Calculated properties

r²SCAN predicts that monoclinic MgHf$_3$N$_4$ (space group C2/m) has a mean atomic volume of 11.3 Å³/atom.

BEEF-vdW predicts that YZrAs (space group I4/mmm) has a mean atomic volume of 22.2 Å³/atom.

Experiment gives C6H8O5 (P2/c) a volume of 8.54 Å³/atom (203 K, diffraction). r²SCAN+rVV10 predicts that monoclinic C$_6$H$_8$O$_5$ (space group P2/c) has a mean atomic volume of 8.0 Å³/atom.

r²SCAN gives monoclinic Mo$_2$CoPt$_8$ (space group C2/m) a mean atomic volume of 15.0 Å³/atom.